Rb2TbScTe4 (space group P2/m), Rb on Tb's site, in the growth that favours it most by r²SCAN+rVV10 with HSE06 band edges (remark: further charges may be stable) => formation energy with Fermi level at valence band top (charge -1) 2.59 eV, formation energy with Fermi level at valence band top (charge -2) 2.90 eV
TlInCuCl2Br2 (space group Cmcm) by PBEsol => formation energy -0.72 eV per atom
MgRhF6 (space group R-3) by r2SCAN => Curie temperature 1.9 K, mean field temperature 2.8 K, Curie Weiss temperature 2.8 K, magnon bandwidth 3.0 meV, spin wave stiffness 4.5 meV Å², exchange stiffness 0.02 pJ/m
SrCuN (space group P42/mmc) by MACE-MPA-0 (machine-learned potential) => lowest optical phonon at the zone centre (negative if imaginary) 94.27 cm⁻¹
K3Hg(NO2)4(NO3) (space group Pnma) by r2SCAN => volume 14.9 Å³ per atom; vs observed: volume = 14.87 Å³/atom (diffraction)
Ca2PrSi4 (space group Immm) by r2SCAN => density 3.55 g/cm³, energy above competing phases 8 meV/atom, states at Fermi level 0.38 per eV per atom
InGaZnO4 (space group R3m) by SOGGA11 => volume 12.1 Å³ per atom
SrOs2P2 (space group I4/mmm) by r2SCAN => mean Bader charge (Sr) 1.46 e, mean Bader charge (Os) -0.28 e, mean Bader charge (P) -0.45 e
rhombohedral CrBr3 by PET-OMat, harmonic, on a structure that the potential relaxed and DFT didn't (remark: without LO-TO splitting) => highest zone-center phonon 285 cm⁻¹; vs observed: highest zone-centre phonon = 278 cm⁻¹ (rhombohedral BiI3 type, single crystal, Raman spectroscopy)
CaCu2O2 (space group I41/amd) by r²SCAN+U+rVV10 => theoretical band gap 2.18 eV
RaMnPoO6 (space group P312) by HSE06 => theoretical least direct gap 2.97 eV, theoretical band gap with spin-orbit coupling 2.92 eV
Sr3Pt5In6 (space group Pmmn) by r2SCAN => nearest neighbours (Pt–In) 2.74 Å, nearest neighbours (Sr–In) 3.17 Å, nearest neighbours (Sr–Pt) 3.18 Å